Calculated properties

Crystal  Space group  System  experimental value  Functional  Remark  Result
TiAl3(112) [I4/mmm] grown on Ca2Ga2O5(010) [Ima2]  -  -  -  r²SCAN+rVV10  this method failed a lab check: work of separation  work of interfacial separation 1.80 J m-2
C4H12Cl2PtS2  P21/c, monoclinic  at a pressure of 1.5 GPa  -  PET-MAD-S 1.6+D3(BJ) (machine-learned potential)  -  average volume per atom 10.2 A^3/atom
Zn2SSe  I-42d, tetragonal  -  -  DFT-HSE06  -  calculated minimum direct energy gap 2.838 eV
amorphous Al0.61Li0.2Sr0.19O1.205  -  -  -  r²SCAN+rVV10  a learned potential made the glass; this method failed its lab check; its conductivities tend to be low  Allen-Feldman thermal conductivity at 600 K 1.19 W m⁻¹ K⁻¹
Na2NiH5  P4/mmm, tetragonal  -  -  DFT-r2SCAN  -  bare Drude plasma energy 3.84 eV; minimum unscreened ħω_p over polarizations 1.97 eV; lowest plasmon energy 3.90 eV; onset of interband transitions 6.55 eV; width Δ(ħω) of the transparency band above the plasmon 2.65 eV; plasmonic FOM (−Re ε/Im ε) at 633 nm 1.9
amorphous Zr0.38La0.29Hf0.19Nb0.14O1.925  -  -  -  r²SCAN+rVV10  a learned potential made the glass  dens. 6.41 g/cm³
1T-PtS2  P-3m1, trigonal  -  -  DFT (LDA)  the same as without the splitting, since it is a metal in LDA  ω_max(Γ) with LO-TO splitting 336 1/cm
In3AlP4  P-43m, cubic  Mn_{In}, Δμ at the growth limit of lowest defect ΔHf  -  r²SCAN with HSE06 band edges  -  defect formation energy at the valence band maximum (q = -1) 1.64 eV; defect formation energy at the valence band maximum (q = -2) 4.58 eV
Eu2MnSi2O7  P-421m, tetragonal  -  -  r²SCAN+U  -  B/G 2.50; longitudinal wave velocity 5.21 km s⁻¹; sound velocity vT (shear mode) 2.66 km s⁻¹; average sound speed v_avg 2.98 km s⁻¹; T_Debye 367 K; minimum lattice thermal conductivity 1.0 W m⁻¹ K⁻¹
VW2Se4Te2  P3m1, trigonal  -  -  DFT (LDA)  doubtful: it includes the strain energy of another functional's geometry  enthalpy of formation -0.45 eV atom⁻¹
Sc2GaAl3  R-3m, rhombohedral  -  -  r²SCAN+SOC  -  density of states within about 0.2 eV of the Fermi energy 0.529 states/eV per atom
CaFe4Si6  I-42m  -  -  DFT-r2SCAN  -  conduction-band effective mass 2.10 m₀
KI(100) [Fm-3m] on top of GeSe(001) [Pnma]  -  -  -  r²SCAN+rVV10 with HSE06 band edges  -  hole barrier from KI into GeSe -1.45 eV; electron barrier from GeSe into KI 1.93 eV
KTA (KTiO(AsO4))  -  -  optical gap = 3.15 eV (along c, polarized transmission)  r²SCAN+rVV10  -  calculated VBM–CBM gap 3.60 eV
Mg2Ni2H5  P4/mmm, tetragonal  -  -  DFT-r2SCAN  -  D(EF) 0.13 per eV per atom
NaTa3N5  Cmcm, orthorhombic  -  -  r²SCAN with spin–orbit coupling  The undoped crystal's own electrons and holes change the coefficient by 10 μV/K or more up to 10²¹ per cm³ at 300 K, up to 10²¹ at 600 K and up to 10²¹ at 900 K, and the second set's often at heavier doping and lower temperature too. Those values hang on the overlap, and on giving electrons and holes the same relaxation time. r2SCAN can close a real gap. HSE06 gives these bands no gap  σa/τ (undoped, 300 K) 130 ×10¹⁸ per Ω m s; σa/τ (undoped, 600 K) 130 ×10¹⁸ per Ω m s; σa/τ (undoped, 900 K) 120 ×10¹⁸ per Ω m s; b-axis electrical conductivity per relaxation time σ/τ of the undoped material at 300 K 110 ×10¹⁸ per Ω m s; b-axis electrical conductivity per relaxation time σ/τ of the undoped material at 600 K 110 ×10¹⁸ per Ω m s; b-axis electrical conductivity per relaxation time σ/τ of the undoped material at 900 K 110 ×10¹⁸ per Ω m s
CsRbPuBr6  P-31c, trigonal  -  -  r²SCAN+rVV10  -  energy above the hull (EAH) 77 meV per atom; cohesive energy of the solid 3.37 eV atom⁻¹; mass per unit volume 4.04 g/cm³; formation energy with SOC -1.799 eV atom⁻¹
ZnSc2O4  Fd-3m  holes  -  r²SCAN with spin–orbit coupling  -  absolute Seebeck coefficient S(T = 300 K) at doping level N = 1e+18 cm⁻³ 703 μV K⁻¹; absolute Seebeck coefficient S(T = 300 K) at doping level N = 1e+19 cm⁻³ 504 μV K⁻¹; absolute Seebeck coefficient S(T = 300 K) at doping level N = 1e+20 cm⁻³ 308 μV K⁻¹; absolute Seebeck coefficient S(T = 300 K) at doping level N = 1e+21 cm⁻³ 127 μV K⁻¹
MgF2(110) [P42/mnm] grown on Te2O5(001) [P21], fit 2  -  -  -  r²SCAN+rVV10  -  work of interfacial separation 0.750 J m-2; minimum interfacial distance 1.98 Å; interface dipole potential 0.841 eV
BaCo3Cu2  P6/mmm, hexagonal  -  -  PBEsol+SOC  -  calculated VBM–CBM gap 0.00 eV
ZnSe(110) [F-43m] grown on MnF2(100) [P42/mnm]  -  -  -  r²SCAN+rVV10  -  work of interfacial separation 0.286 J m-2; minimum interfacial distance 2.20 Å; interface dipole potential -0.250 eV
Hf6N5  C2/m, monoclinic  copper dissolved at low concentration  -  DFT-r2SCAN  -  dissolution energy of copper 1.96 eV; enthalpy of solution of Cu at saturation 2.18 eV; ΔV_rel(Cu) 11.9 Å^3; change in heat of solution ΔH_sol on going from the elemental reference to saturation 0.21 eV
GdRh3B2  P6/mmm  (11-21) surface, ending in half a plane of Rh over GdRh2B2  -  DFT-r2SCAN  -  work function φ 4.09 eV
Rb2LiBiCl6  Fm-3m, cubic  -  -  r²SCAN+rVV10  -  Rb 4p orbital occupancy per atom 6.0; DOS-weighted average of E − E_VBM over occupied Rb 4p states -9.30 eV; Bi 6s orbital occupancy per atom 2.0; DOS-weighted average of E − E_VBM over occupied Bi 6s states -8.76 eV; Bi 6p orbital occupancy per atom 1.8; Cl 3p orbital occupancy per atom 5.6
BaHfAl  P4/nmm, tetragonal  -  -  DFT-r2SCAN  -  magnetic moment per atom 0.00 μ_B/atom
Ti2Rh3In2  R-3m, rhombohedral  -  -  DFT-r2SCAN  -  G 62.0 GPa; E-modulus 163 GPa; lateral contraction ratio ν 0.32; mass per unit volume 8.80 g/cm³; incompressibility K 148 GPa; universal anisotropy index (5G_V/GR + KV/KR − 6) 0.14
CaPdAl6  P4/mmm, tetragonal  (001)-plane biaxial strain: -2.4%  -  HISS  -  average volume per atom 18.9 A^3/atom
Np2VCl8  C2/m  -  -  r²SCAN+U+rVV10  -  neptunium site moment 3.66 μB; vanadium site moment -2.49 μB
Tl3AsO4  P63  electrons  -  HSE06 with spin–orbit coupling  -  highest power factor normalised by the relaxation time at 300 K 21 ×10¹⁰ W/(m K² s); highest power factor normalised by the relaxation time at 600 K 43 ×10¹⁰ W/(m K² s); highest power factor normalised by the relaxation time at 900 K 60 ×10¹⁰ W/(m K² s)
Mo2P3  P-6m2, hexagonal  -  -  DFT-r2SCAN  -  average volume per atom 15.6 A^3/atom
YCo4Al  F-43m, cubic  -  YCo4Al (alloy, P6/mmm): saturation moment per atom = 0.7 μB (4 K, magnetisation to 9 T)  DFT-r2SCAN  -  magnetic moment per atom 1.02 μ_B/atom
CoV2S6  C2/m, monoclinic  at 600 kelvin  -  r²SCAN+rVV10  -  phonon frequency at 50% of cumulative κ_lat (grain size 100 nm) 88 1/cm; phonon frequency at 90% of cumulative κ_lat (grain size 100 nm) 219 1/cm